When Ag3MnCl6 [P21/c] is calculated with r²SCAN+U, the magnetization is 0.21 T and the spin polarization at E_F is 60 %.
When 3R-GaCuO2 is calculated with r²SCAN+U, the formation energy per atom is -1.60 eV per atom.
When CrMnSb2O8 [Cmmm] is calculated with r²SCAN+U, the bulk modulus B_0 is 199 GPa.
We ran r²SCAN with HSE06 band edges on W on the N site in WYN3 [C2/c] (8f site at (0.13, 0.24, 0.15), most favorable growth conditions for the defect) (remark: further charges may be stable) and found that its energy of formation for net charge +2 with the electron chemical potential at the VBM is 0.76 eV, its energy of formation for net charge +1 with the electron chemical potential at the VBM is 2.61 eV, its energy of formation for net charge 0 with the electron chemical potential at the VBM is 5.58 eV, its energy of formation for net charge -1 with the electron chemical potential at the VBM is 8.25 eV, its energy of formation for net charge -2 with the electron chemical potential at the VBM is 11.30 eV and its energy of formation for net charge -3 with the electron chemical potential at the VBM is 14.66 eV.
When CuAcAsH [P3m1] is calculated with r²SCAN shifted to the HSE06 gap, the n(0) is 3.52, the optical dielectric constant is 12.4, the 589 nm refractive index is 4.86, the Δn (long-wavelength limit) is 0.033, the birefringence value (Δn) at λ = 589 nm is 0.839 and the direct absorption onset at α = 1 μm⁻¹ is 1.60 eV.
When Cu2Ni9Fe [P4/mmm] is calculated with PET-OMat-S (machine-learned potential), the formation energy per atom is -0.01 eV per atom.
We ran DFT (PBEsol) on Au2RbCsBr2F4 [Cm] (remark: doubtful) and found that its electron effective mass is 7.05 m_e.
We ran r2SCAN meta-GGA on Pt3Fe5 [Cmmm] and found that its avg. Bader charge (Fe) is 0.59 e and its avg. Bader charge (Pt) is -0.98 e.
We ran DFT (PBEsol) on AlRhF6 [R-3] and found that its mean electronic dielectric constant ε_∞ is 2.956, its isotropically averaged refractive index n(λ → ∞) is 1.719 and its birefringence Δn (n_e − n_o) is 0.065.
We ran r2SCAN meta-GGA on the CuGdGe (10-10) surface [P63/mmc] (terminated by 2 Gd, with CuGe beneath) and found that its WF is 2.64 eV.
We ran PET-OMAD-S (machine-learned potential) on magnesite (MgCO3) [R-3c] (at 15 GPa) and found that its mean atomic volume is 8.4 Å³ per atom. Experimentally, MgCO3 (R-3c) at ambient pressure has a volume of 9.31 Å³/atom (297 K, diffraction).
When SbOCl [P4/nmm] is calculated with HSE06+D3, the absorption edge at α = 10 μm⁻¹ is 4.410 eV, the reflectivity at 589 nm is 17.45 %, the 589 nm refractive index is 2.435, the optical extinction coefficient at a wavelength of 589 nm is 0.000, the 193 nm refractive index is 2.812 and the optical extinction coefficient at a wavelength of 193 nm is 1.513.